r²SCAN+rVV10 gives K4Y3ThS8 (R-3m, No. 166) a main component Vzz of the EFG tensor at Y of 1.61 ×10²¹ V/m², an Y-site field-gradient asymmetry parameter of 0.88, a main component Vzz of the EFG tensor at Th of 11.3 ×10²¹ V/m², a Th-site field-gradient asymmetry parameter of 0.00, a magnitude of CQ(Th) of 846 MHz and a highest NQR transition frequency for Th of 254 MHz.
r2SCAN gives Sr3Zn2In2Ge4 (P-3m1, No. 164) a main component Vzz of the EFG tensor at Zn of 10.3 ×10²¹ V/m², a Zn-site field-gradient asymmetry parameter of 0.00, a magnitude of CQ(Zn) of 30.5 MHz, a highest NQR transition frequency for Zn of 9.15 MHz, a main component Vzz of the EFG tensor at In of 6.71 ×10²¹ V/m² and an In-site field-gradient asymmetry parameter of 0.00.
r²SCAN+rVV10 predicts that GaAlS3 (P2_1/m, No. 11) has a main component Vzz of the EFG tensor at Ga of 10.7 ×10²¹ V/m², a Ga-site field-gradient asymmetry parameter of 0.71, a magnitude of CQ(Ga) of 44.2 MHz, a highest NQR transition frequency for Ga of 23.9 MHz, a main component Vzz of the EFG tensor at Al of 2.46 ×10²¹ V/m² and an Al-site field-gradient asymmetry parameter of 0.21.
r2SCAN gives TaPdAu4 (C2/m, No. 12) a main component Vzz of the EFG tensor at Ta of -8.45 ×10²¹ V/m², a Ta-site field-gradient asymmetry parameter of 0.95, a magnitude of CQ(Ta) of 647 MHz, a highest NQR transition frequency for Ta of 125 MHz, a main component Vzz of the EFG tensor at Pd of 5.67 ×10²¹ V/m² and a Pd-site field-gradient asymmetry parameter of 0.73.
r2SCAN predicts that Sr2VO3(PO4) (Cm, No. 8) has a main component Vzz of the EFG tensor at Sr of 6.17 ×10²¹ V/m², a Sr-site field-gradient asymmetry parameter of 0.50, a magnitude of CQ(Sr) of 45.5 MHz, a highest NQR transition frequency for Sr of 7.43 MHz, a main component Vzz of the EFG tensor at V of 3.29 ×10²¹ V/m² and a V-site field-gradient asymmetry parameter of 0.11.
r²SCAN+U predicts that Mg2NiO3 (P-3m1, No. 164) has a main component Vzz of the EFG tensor at Mg of 0.087 ×10²¹ V/m², a Mg-site field-gradient asymmetry parameter of 0.00, a magnitude of CQ(Mg) of 0.420 MHz, a highest NQR transition frequency for Mg of 0.126 MHz, a main component Vzz of the EFG tensor at Ni of 0.113 ×10²¹ V/m² and a Ni-site field-gradient asymmetry parameter of 0.00.
r2SCAN gives MoNi4Ru (C2/m) a main component Vzz of the EFG tensor at Mo of -0.83 ×10²¹ V/m², a Mo-site field-gradient asymmetry parameter of 0.78, a magnitude of CQ(Mo) of 0.443 MHz, a highest NQR transition frequency for Mo of 0.122 MHz, a main component Vzz of the EFG tensor at Ru of -1.99 ×10²¹ V/m² and a Ru-site field-gradient asymmetry parameter of 0.68.
r2SCAN predicts that Ti4CrCo3 (P4/mmm) has a main component Vzz of the EFG tensor at Cr of 3.34 ×10²¹ V/m², a Cr-site field-gradient asymmetry parameter of 0.00, a magnitude of CQ(Cr) of 12.1 MHz and a highest NQR transition frequency for Cr of 6.06 MHz.
r2SCAN gives AgAu4ZnAl2 (R-3m, No. 166) a main component Vzz of the EFG tensor at Al of 0.41 ×10²¹ V/m², an Al-site field-gradient asymmetry parameter of 0.00, a magnitude of CQ(Al) of 1.45 MHz and a highest NQR transition frequency for Al of 0.435 MHz.
r2SCAN gives PdPtAl (Pnma) a main component Vzz of the EFG tensor at Pd of 3.70 ×10²¹ V/m², a Pd-site field-gradient asymmetry parameter of 0.31, a magnitude of CQ(Pd) of 59.0 MHz, a highest NQR transition frequency for Pd of 17.4 MHz, a main component Vzz of the EFG tensor at Al of 1.77 ×10²¹ V/m² and an Al-site field-gradient asymmetry parameter of 0.09.
r2SCAN predicts that Sr4CaAu2O8 (I4/mmm, No. 139) has a main component Vzz of the EFG tensor at Sr of 4.67 ×10²¹ V/m², a Sr-site field-gradient asymmetry parameter of 0.61, a magnitude of CQ(Sr) of 34.4 MHz, a highest NQR transition frequency for Sr of 5.57 MHz, a main component Vzz of the EFG tensor at Ca of -0.65 ×10²¹ V/m² and a Ca-site field-gradient asymmetry parameter of 0.00.
r2SCAN gives Na2PdTeO6 (P-31c, No. 163) a main component Vzz of the EFG tensor at O of -13.0 ×10²¹ V/m², an O-site field-gradient asymmetry parameter of 0.65, a magnitude of CQ(O) of 8.03 MHz and a highest NQR transition frequency for O of 2.25 MHz.
r2SCAN gives PdF2-type MgF2 a main component Vzz of the EFG tensor at Mg of 1.36 ×10²¹ V/m², a Mg-site field-gradient asymmetry parameter of 0.00, a magnitude of CQ(Mg) of 6.54 MHz, a highest NQR transition frequency for Mg of 1.96 MHz, a main component Vzz of the EFG tensor at F of -4.88 ×10²¹ V/m² and a F-site field-gradient asymmetry parameter of 0.00. Experiment gives MgF2 (P42/mnm) a field gradient asymmetry of 0.32 (for Mg, at the Mg site, by nuclear magnetic resonance, on a powder) and a quadrupole coupling of 3.51 MHz (for Mg, for ²⁵Mg, by nuclear magnetic resonance, on a powder).
r2SCAN predicts that MgHfZr (I4mm) has a main component Vzz of the EFG tensor at Mg of -1.67 ×10²¹ V/m², a Mg-site field-gradient asymmetry parameter of 0.00, a magnitude of CQ(Mg) of 8.05 MHz, a highest NQR transition frequency for Mg of 2.41 MHz, a main component Vzz of the EFG tensor at Hf of -1.12 ×10²¹ V/m² and a Hf-site field-gradient asymmetry parameter of 0.00.
r2SCAN gives Hf8Pd3Zn (P4/mmm, No. 123) a main component Vzz of the EFG tensor at Zn of -1.92 ×10²¹ V/m², a Zn-site field-gradient asymmetry parameter of 0.00, a magnitude of CQ(Zn) of 5.66 MHz and a highest NQR transition frequency for Zn of 1.70 MHz.
r²SCAN+rVV10 gives C14H8BrFe2NO6S2 (P-1, No. 2) a main component Vzz of the EFG tensor at N of -11.0 ×10²¹ V/m², a N-site field-gradient asymmetry parameter of 0.03, a magnitude of CQ(N) of 5.46 MHz, a highest NQR transition frequency for N of 4.13 MHz, a main component Vzz of the EFG tensor at Br of 73.6 ×10²¹ V/m² and a Br-site field-gradient asymmetry parameter of 0.10.
r2SCAN predicts that TiNb14Pt (Cmmm, No. 65) has a main component Vzz of the EFG tensor at Ti of 4.68 ×10²¹ V/m², a Ti-site field-gradient asymmetry parameter of 0.30, a magnitude of CQ(Ti) of 28.0 MHz and a highest NQR transition frequency for Ti of 5.94 MHz.
r2SCAN predicts that Zr3NiRu2Ga3 (P-62m, No. 189) has a main component Vzz of the EFG tensor at Ga of 3.33 ×10²¹ V/m², a Ga-site field-gradient asymmetry parameter of 0.42, a magnitude of CQ(Ga) of 13.8 MHz and a highest NQR transition frequency for Ga of 7.08 MHz.
r²SCAN+rVV10 predicts that K2Ag2SnTe4 (Fmm2) has a main component Vzz of the EFG tensor at K of 1.35 ×10²¹ V/m², a K-site field-gradient asymmetry parameter of 0.30, a magnitude of CQ(K) of 1.96 MHz, a highest NQR transition frequency for K of 0.998 MHz, a main component Vzz of the EFG tensor at Ag of -3.44 ×10²¹ V/m² and an Ag-site field-gradient asymmetry parameter of 0.09.
r2SCAN gives SrGe4O9 (P321, No. 150) a main component Vzz of the EFG tensor at Sr of 8.18 ×10²¹ V/m², a Sr-site field-gradient asymmetry parameter of 0.69, a magnitude of CQ(Sr) of 60.3 MHz and a highest NQR transition frequency for Sr of 9.66 MHz.
r2SCAN gives Ba2Pd3AgGa4 (P-4m2, No. 115) a main component Vzz of the EFG tensor at Ba of 0.76 ×10²¹ V/m², a Ba-site field-gradient asymmetry parameter of 0.21, a magnitude of CQ(Ba) of 4.33 MHz, a highest NQR transition frequency for Ba of 2.18 MHz, a main component Vzz of the EFG tensor at Ag of 9.71 ×10²¹ V/m² and an Ag-site field-gradient asymmetry parameter of 0.00.
r2SCAN gives CdGeN2 (Pna21) a main component Vzz of the EFG tensor at Cd of -4.63 ×10²¹ V/m², a Cd-site field-gradient asymmetry parameter of 0.88, a main component Vzz of the EFG tensor at Ge of 0.93 ×10²¹ V/m², a Ge-site field-gradient asymmetry parameter of 0.30, a magnitude of CQ(Ge) of 4.43 MHz and a highest NQR transition frequency for Ge of 0.732 MHz.
r²SCAN+rVV10 predicts that C5H8LiNO4 (P2_12_12_1, No. 19) has a main component Vzz of the EFG tensor at Li of -0.068 ×10²¹ V/m², a Li-site field-gradient asymmetry parameter of 0.76, a magnitude of CQ(Li) of 0.066 MHz, a highest NQR transition frequency for Li of 0.036 MHz, a main component Vzz of the EFG tensor at N of -6.41 ×10²¹ V/m² and a N-site field-gradient asymmetry parameter of 0.36.
r2SCAN predicts that MgZn5 (P6/mmm, No. 191) has a main component Vzz of the EFG tensor at Mg of 0.76 ×10²¹ V/m², a Mg-site field-gradient asymmetry parameter of 0.00, a magnitude of CQ(Mg) of 3.65 MHz and a highest NQR transition frequency for Mg of 1.09 MHz.
r²SCAN+rVV10 predicts that Tl3PaI2Cl6 (C2/m, No. 12) has a main component Vzz of the EFG tensor at I of 8.50 ×10²¹ V/m², an I-site field-gradient asymmetry parameter of 0.24, a magnitude of CQ(I) of 141 MHz and a highest NQR transition frequency for I of 42.0 MHz.
r²SCAN+rVV10 gives KTlReCl6 (P-31c, No. 163) a main component Vzz of the EFG tensor at Re of 0.127 ×10²¹ V/m², a Re-site field-gradient asymmetry parameter of 0.00, a magnitude of CQ(Re) of 5.96 MHz, a highest NQR transition frequency for Re of 1.79 MHz, a main component Vzz of the EFG tensor at Cl of 15.2 ×10²¹ V/m² and a Cl-site field-gradient asymmetry parameter of 0.15.
r²SCAN+rVV10 predicts that C7H8S (P2_1/c, No. 14) has a main component Vzz of the EFG tensor at S of -25.0 ×10²¹ V/m², a S-site field-gradient asymmetry parameter of 0.64, a magnitude of CQ(S) of 42.0 MHz and a highest NQR transition frequency for S of 22.4 MHz.
r2SCAN predicts that Ca2RuP4 (Pbca) has a main component Vzz of the EFG tensor at Ca of 1.68 ×10²¹ V/m², a Ca-site field-gradient asymmetry parameter of 0.60, a magnitude of CQ(Ca) of 1.66 MHz, a highest NQR transition frequency for Ca of 0.342 MHz, a main component Vzz of the EFG tensor at Ru of 12.0 ×10²¹ V/m² and a Ru-site field-gradient asymmetry parameter of 0.14.
r²SCAN+U+rVV10 gives TlMoHCl6 (P1, No. 1) a main component Vzz of the EFG tensor at H of 0.92 ×10²¹ V/m², a H-site field-gradient asymmetry parameter of 0.10, a magnitude of CQ(H) of 0.064 MHz and a highest NQR transition frequency for H of 0.049 MHz.
r2SCAN gives CuSeS (Pmn2_1, No. 31) a main component Vzz of the EFG tensor at S of 17.2 ×10²¹ V/m², a S-site field-gradient asymmetry parameter of 0.07, a magnitude of CQ(S) of 28.9 MHz and a highest NQR transition frequency for S of 14.5 MHz.
r²SCAN+rVV10 predicts that TeSe2 (C2/m) has a main component Vzz of the EFG tensor at Te of -112 ×10²¹ V/m², a Te-site field-gradient asymmetry parameter of 0.04, a main component Vzz of the EFG tensor at Se of 37.2 ×10²¹ V/m² and a Se-site field-gradient asymmetry parameter of 0.03.
r²SCAN+rVV10 gives K2BaThSe4 (P2/m, No. 10) a main component Vzz of the EFG tensor at Ba of 7.05 ×10²¹ V/m², a Ba-site field-gradient asymmetry parameter of 0.87, a magnitude of CQ(Ba) of 40.2 MHz, a highest NQR transition frequency for Ba of 22.5 MHz, a main component Vzz of the EFG tensor at Th of -18.6 ×10²¹ V/m² and a Th-site field-gradient asymmetry parameter of 0.97.